Computed values

compound & space group & case & theory & remark & result & measured \\
\hline
Au1 In1 Pd2 & P3m1 & - & DFT-PBE & - & density of states within about 0.2 eV of the Fermi level 0.518 states/eV per atom; mean Fermi velocity 5.396 10⁵ m/s & - \\
O3 Pb1 Ti1 & P4mm & - & HSEsol & - & computed smallest direct gap 3.454 eV & - \\
chalcopyrite MgSnP$_2$ & - & - & DFT-r2SCAN & - & density 3.40 g/cm³; energy above competing phases -10 meV/atom; cohesive energy 3.35 eV/atom & - \\
Bi1 F32 Sn7 & P4/mmm & - & optB86b-vdW & - & density 5.00 g/cm³; energy above competing phases 28 meV/atom; states at Fermi level 0.26 per eV per atom & - \\
Br4 In3 Tl1 & Pmm2 & - & DFT-r2SCAN & - & electron effective mass 0.26 m_e & - \\
Bi2 Ca1 Mg2 & P$\bar{3}$m1 & at 1 GPa & DFT-PBEsol & - & change in volume -2.470 % & - \\
Ba1 Na2 O1 S4 U1 & Imm2 & - & DFT-r2SCAN & - & energy above competing phases 125 meV/atom & - \\
As1 Ge1 S1 & C2/m & - & r2SCAN+D4 & - & computed band gap 0.53 eV & - \\
Li3O(OH) & Ima2 & - & rev-vdW-DF2 & - & density 1.78 g/cm³; energy above competing phases 36 meV/atom & - \\
HfTi4N5 & R-3m & - & PET-OMAD-S (machine-learned potential) & without LO-TO splitting & highest zone-center phonon 611 cm-1 & - \\
stibiocolumbite (NbSbO$_4$) & - & temperature: 300 & DFT-r2SCAN & - & lattice thermal conductivity in its best direction at 300 K by the Boltzmann equation in r2SCAN 2.44 W/(m K); mean lattice thermal conductivity with one isotope of each element at 300 K by the Boltzmann equation in r2SCAN 1.94 W/(m K); share of the heat-carrying phonons' scattering that is by four-phonon collisions at 300 K by the Boltzmann equation in r2SCAN 18 %; free path beyond which half of the heat is carried at 300 K by the Boltzmann equation in r2SCAN 5.7 nm & - \\
PI3 & R-3 & - & GLLB-SC & - & electron effective mass 0.79 m_e & - \\
Br2 Cl1 La1 & P2$_1$/m & - & r2SCAN+rVV10 & - & density 4.75 g/cm³; energy above competing phases -1 meV/atom; cohesive energy 4.62 eV/atom & - \\
Rb7NbAs4 & Pmn21 & - & r2SCAN+rVV10 & - & magnetic moment 0.00 μB/atom & - \\
As1 B2 Ir5 Zn2 & P4/mbm & - & a learned potential, at 300 K with vibrations, on a structure that the potential relaxed and DFT didn't & - & volume at 300 K with vibrations by a learned potential 12.80 Å³ per atom & - \\
Tl2Ga2SbBi3 & Pm & - & optB88-vdW & doubtful: it relaxed to a cell whose proportions differ from the given one's by over 8% & computed band gap 0.00 eV & - \\
cubic sodium tungsten bronze (NaWO$_3$) & - & - & DFT-r2SCAN & - & ratio of the second-greatest to the greatest of the three principal plasma energies 1; redness a* less yellowness b* -106.0 & - \\
c-GaN with 10^16.5 cm⁻³ of Mg incorporated during growth (900 °C, anion share 0.8, 10^−1 bar hydrogen) and a subsequent anneal at 800 °C & - & - & r2SCAN & hydrogen from H2 or its compound with the anion, whichever gives it the lower chemical potential & Fermi level at 300 K 0.211 eV; acceptor level 0.127 eV & - \\
Ag1 Rh1 Ru2 & P3m1 & - & DFT-PBE & - & density of states within about 0.2 eV of the Fermi level 1.087 states/eV per atom; mean Fermi velocity 3.972 10⁵ m/s & - \\
C1 Cl1 F1 Ti2 & P3m1 & - & r2SCAN+rVV10 & - & formation energy -2.03 eV/atom & - \\
In2 P4 Sr3 & Pnnm & - & r2SCAN+rVV10 & - & formation energy -1.03 eV/atom & - \\
Cr1 O6 Rb3 Sc2 & R$\bar{3}$m & - & DFT-r2SCAN & - & density 4.86 g/cm³; energy above competing phases 27 meV/atom; cohesive energy 5.19 eV/atom & - \\
Hf1 Na2 O3 & C2/m & - & r2SCAN+rVV10 & - & density 6.25 g/cm³; energy above competing phases -101 meV/atom; cohesive energy 5.80 eV/atom & - \\
Ba3 Nb2 O9 Sr1 & P$\bar{3}$m1 & shear strain of +6.75% between the [1$\bar{1}$00] and [11$\bar{2}$0] directions & HSE06@PBE & - & computed band gap 4.71 eV & - \\
Ir3 Si1 & Pm$\bar{3}$m & - & DFT-PBE & - & formation energy -0.17 eV/atom & Ir3 Si1 (I4/mcm): formation enthalpy -36.7 kcal/mol (298 K) \\
PbF2 & Fm-3m & - & r2SCAN+rVV10 & without LO-TO splitting & highest zone-center phonon 256 cm-1 & highest zone-centre phonon 257 cm⁻¹ (300 K, Raman scattering) \\
In1 P1 & - & -1.5% uniaxial deformation along [111] & DFT-PBEsol & - & volume 25.1 Å³/atom & unstrained In1 P1 (F-43m): volume 25.41 Å³/atom (diffraction) \\
Ag1 O3 Ta1 & F$\bar{4}$3m & - & DFT-r2SCAN & - & volume 14.1 Å³/atom & Ag1 O3 Ta1 (R3c): volume 12.10 Å³/atom (diffraction) \\
Hf3 N1 Pt1 & Pm$\bar{3}$m & - & DFT-PBE & - & formation energy -1.10 eV/atom & - \\
O4 Rb2 U1 & I4/mmm & - & r2SCAN+rVV10 & - & volume 18.6 Å³/atom & - \\
alpha-CrF4 & P42/mnm & - & r2SCAN+U & - & volume 12.8 Å³/atom & CrF4 (C2/c): volume 12.42 Å³/atom (diffraction) \\
Au & - & +2% (001) biaxial strain & DFT-r2SCAN & - & resistivity at 300 K 2.9 μΩ cm & unstrained Au (Fm-3m): resistivity 2.22 μΩ cm (293 K) \\